| Formula | Symmetry | System | Method | Remark | Result | measured |
|---|---|---|---|---|---|---|
| mercury cadmium oxide HgCdO<sub>2</sub> | R-3m | - | G0W0 with spin-orbit coupling | - | theoretical band gap 2.1 eV | - |
| magnesium scandium telluride MgSc<sub>2</sub>Te<sub>4</sub> | Fd-3m | - | hybrid DFT (HSE06) | - | theoretical band gap 1.1 eV | - |
| ZrTiNi<sub>2</sub>Sn<sub>2</sub> intermetallic | P-4m2 | - | PET-OMAD-S (machine-learned potential) | - | average volume per atom 18 Å³/atom | - |
| lithium calcium arsenide LiCaAs | P6<sub>3</sub>/mmc | - | r2SCAN, of the electrons alone, at long wavelengths | - | birefringence δ 0.294; refraction index 2.843 | - |
| ε-Bi<sub>2</sub>O<sub>3</sub> | - | - | DFT (r2SCAN) | - | volumetric mass density 8.51 g/cm3; decomposition energy (negative if stable) -48 meV per atom; crystal binding energy relative to isolated atoms 3.90 eV per atom | Bi2O3 (P21/c): cohesive energy 1735.6 kJ/mol (298 K, standard enthalpy of atomisation); Bi2O3 (monoclinic, P21/c): density 9200 kg/m³ |
| MgGeO<sub>3</sub> ilmenite | - | - | rSCAN | doubtful: it includes the strain energy of another functional's geometry | E<sub>form</sub> -2.4 eV per atom | MgGeO3 (phase not stated): formation enthalpy -1208.3 kJ/mol (298 K) |
| Rb<sub>2</sub>SiF<sub>6</sub> | Fm-3m | - | GLLB-SC | - | electron effective mass m* 0.60 m_e | - |
| rubidium fluoride RbF<sub>2</sub> | C2/m | - | DD-r2SCANH with spin-orbit coupling | - | lowest direct band-to-band transition energy minus band gap in DD-r2SCANH 0.04 eV | - |
| Mg<sub>3</sub>NF<sub>3</sub> | Pm-3m | -1.2% (111) biaxial strain | DFT (PBEsol) | - | frequency of the lowest Γ-point optical mode (negative values denote imaginary frequencies) 188.9 1/cm; lattice thermal conductivity at 300 K, averaged over x, y and z 18.54 W/mK; κ<sub>lat</sub> ⊥ c at 300 K 18.18 W/mK; κ<sub>ph</sub> ∥ c at 300 K 19.27 W/mK; isotropic average of the lattice thermal conductivity tensor at 300 K in the absence of isotopic disorder 19.10 W/mK | - |
| Cu2ZnO4 | I41/a | - | DFT (r2SCAN) | - | volumetric mass density 6.30 g/cm3; decomposition energy (negative if stable) 71 meV per atom; crystal binding energy relative to isolated atoms 3.81 eV per atom | - |
| Pb<sub>3</sub>TeI<sub>3</sub>Cl | P-3m1 | carriers: electrons | a thermal average over PBEsol's bands (fitted to HSE06's, with spin-orbit coupling) | - | conduction-band conductivity mass m*<sub>σ</sub> based on HSE06 band energies 0.184 m_e | - |
| ZrRuPtSi2 | I-4m2 | - | DFT (r2SCAN) | - | frequency of the lowest Γ-point optical mode (negative values denote imaginary frequencies) 105.9 1/cm | - |
| GdRh6SnB2 | Fm-3m | - | DFT (r2SCAN) | - | volumetric mass density 10.63 g/cm3; crystal binding energy relative to isolated atoms 5.81 eV per atom; N(E<sub>F</sub>) 0.58 per eV per atom | - |
| indium gallium aluminum arsenide InGa<sub>3</sub>AlAs<sub>5</sub> | Cm | neutral Ga interstitial (Ga<sub>i</sub>), cell size N<sub>atoms</sub> = 30 | PBEsol+D3(BJ) | doubtful | M<sub>tot</sub> per cell 0.000 μB; largest atomic spin magnetic moment 0.000 μB | - |
| Yb2PtGe6 | Amm2 | - | DFT (r2SCAN) | - | E<sub>form</sub> -0.5 eV per atom | - |
| Ca<sub>5</sub>La<sub>4</sub>Pd<sub>6</sub> intermetallic | R3 | - | DFT (r2SCAN) | - | degree of current spin polarization (negative when minority-spin dominated) 0.0 %; lowest plasma frequency ω<sub>p</sub> along any direction 1.32 eV; maximum plasma frequency over all directions 1.44 eV; product of bulk resistivity and electron mean free path 57.2 10⁻¹⁶ Ω m²; resistivity × electron MFP, best axis 50.6 10⁻¹⁶ Ω m²; ρ<sub>0λ</sub> along the worst transport axis 61.2 10⁻¹⁶ Ω m² | - |
| Li<sub>2</sub>MgPd<sub>3</sub> intermetallic | P-3m1 | - | DFT (r2SCAN) | - | average volume per atom 15 Å³/atom | - |
| zinc-blende ZnSe | F-43m | at 1.5 GPa | DFT (PBEsol) | - | average volume per atom 22 Å³/atom | ZnSe (F-43m) at ambient pressure: volume 22.76 Å³/atom (diffraction) |
| NaNO<sub>3</sub> | Ama2 | - | DFT (r2SCAN) | - | volumetric mass density 2.29 g/cm3; crystal binding energy relative to isolated atoms 3.85 eV per atom | NaNO3 (R-3c): cohesive energy 1795.4 kJ/mol (298 K); NaNO3 (nitratine, R-3c): density 2.25 g/cm³ (specific gravity) |
| potassium copper palladium chloride K<sub>2</sub>CuPdCl<sub>6</sub> | Pc | - | r2SCAN+rVV10 | - | magnetic moment 0.0 μB per atom | - |
| cobalt manganese sulfide CoMnS<sub>2</sub> | R3m | - | r2SCAN+rVV10 | - | volumetric mass density 3.84 g/cm3; decomposition energy (negative if stable) 122 meV per atom; crystal binding energy relative to isolated atoms 4.33 eV per atom | - |
| neodymium thorium osmium silicide NdThOs<sub>3</sub>Si<sub>3</sub> | P4/nmm | - | DFT (r2SCAN) | - | volumetric mass density 11.49 g/cm3; decomposition energy (negative if stable) 1 meV per atom; N(E<sub>F</sub>) 0.53 per eV per atom | - |
| barium copper scandium telluride BaCuScTe<sub>3</sub> | Cmcm | - | r2SCAN+rVV10 with independent particles and HSE06's gap, where absorption reaches 1 per μm | by direct transitions alone, 0.44 eV above the indirect gap | threshold energy hν for an absorption coefficient of 1 per micron 1.30 eV | - |
| lithium tin silicide Li<sub>9</sub>Sn<sub>2</sub>Si | P3m1 | - | a learned potential, on a structure that the potential relaxed and DFT didn't | - | volume of the MLFF-optimized structure without DFT optimization 16.35 Å³/atom; MLIP formation energy (MLIP-relaxed structure, no DFT relaxation) -0.356 eV per atom; ML-potential decomposition energy (negative if stable, structure relaxed by the potential and not by DFT) 25 meV per atom | - |